Computed values

Task: estimate the DFT (r2SCAN) result for Ca5Ni2As in I4/mcm, no. 140.
Answer: magnetization M 0.0 Bohr magnetons per atom

Task: estimate the DFT (r2SCAN) result for Ta3MnRu4 in Pmmm, no. 47.
Answer: magnetization M 0.0 Bohr magnetons per atom

Task: estimate the DFT (r2SCAN) result for Gd4Te7 in P-4m2, no. 115 (remark: the magnetic order is undecided).
Answer: largest atomic magnetic moment 7.06 μ_B, saturation magnetic polarisation Js 0.96 T, magnitude of the spin polarisation of the Fermi-level density of states 8 % and energy change from FM to the most stable non-FM ordering 1 meV per magnetic atom

Task: estimate the DFT (r2SCAN) result for tin tungstate (SnWO4) in Pnna, no. 52.
Answer: atomic volume 14 A^3/atom
As measured, it has a volume of 13.65 Å³/atom (diffraction).

Task: estimate the r2SCAN+D3(BJ) result for BaCdB2O5 in C2, no. 5.
Answer: formation enthalpy -2.5 eV atom⁻¹

Q: What does r2SCAN+rVV10 give for 1T-PtSe2 in P-3m1?
A: The theoretical band-gap energy is 0.0 eV.
In experiments on PtSe2 (1T, P-3m1), the band gap is 0.62 eV (film, bilayer, scanning tunneling spectroscopy).

Q: What does PET-OMat-S (machine-learned potential) give for CsK2Cu3As2 in R-3m (at 4 GPa)?
A: The atomic volume is 24 A^3/atom.

Task: estimate the r2SCAN with hybrid band edges result for a-Al0.8Sr0.2O1.4 on top of GaN (remark: a learned potential made the glass; this method failed a lab check: barrier for electrons).
Answer: conduction band offset (Al0.8Sr0.2O1.4 relative to GaN) 2.35 eV